First-principles data

According to r²SCAN, Ag3BiS3 in R3c has an energy above hull of 16 meV/atom, a cohesive energy of 3.04 eV/atom, a density of 6.54 g/cm³ and a formation energy with spin-orbit coupling of -0.185 eV/atom.

According to r2SCAN+U, orthorhombic NiGdO₃ in Pnma has a magnetisation of 1.72 T. As measured, NiGdO3 (Pnma) has a saturation moment per atom of 1.5 μB (powder, in a saturating field, 2 K, magnetization to 14 T).